Calculated properties

Within r2SCAN, tetragonal barium gadolinium tantalum oxide Ba2GdTaO6 [No. 87] is found to have an atomic volume of 15 A^3/atom.

Within HSE06, Pt3Cu2 [R-3m] (at 12 GPa) is found to have an atomic volume of 13 A^3/atom.

Within r2SCAN, Hf4Ir3Rh3 [Cmme] (2 + 2 superlattice) is found to have an atomic volume of 17 A^3/atom.

ZrV2WN2 [I-4m2] was studied in r2SCAN, where its atomic volume equals 12 A^3/atom.

triclinic C20H14N2O8 [No. 2] (at 8 GPa) was studied in r2SCAN+D3(BJ), where its atomic volume equals 8 A^3/atom. In the lab, C20H14N2O8 (P-1) at ambient pressure shows a volume of 9.84 Å³/atom (296 K, diffraction).

Within r2SCAN, Lu3Os [Pnma] is found to have an atomic volume of 24 A^3/atom.

trigonal copper gallium sulfide Cu2Ga2S5 [No. 164] was studied in rVV10, where its atomic volume equals 19 A^3/atom.

Within r2SCAN, AgAlS2 [R3m] is found to have an atomic volume of 18 A^3/atom. In experiments on AgAlS2 (P3m1), the volume is 18.14 Å³/atom (diffraction).

Within r2SCAN+U+rVV10, monoclinic lead manganese oxide Pb2Mn3O8 [No. 12] is found to have an atomic volume of 13 A^3/atom.

orthorhombic CdC2H3PO3·H2O [No. 31] was studied in r2SCAN+rVV10, where its atomic volume equals 10 A^3/atom. In experiments on it, the volume is 11.08 Å³/atom (100 K, diffraction).

Ti6IrBi [Pm-3] (+1.5% biaxial strain in the (001) plane) was studied in HSE06, where its atomic volume equals 17 A^3/atom.

Within r2SCAN, NaLiBrCl [R3m] is found to have an atomic volume of 21 A^3/atom.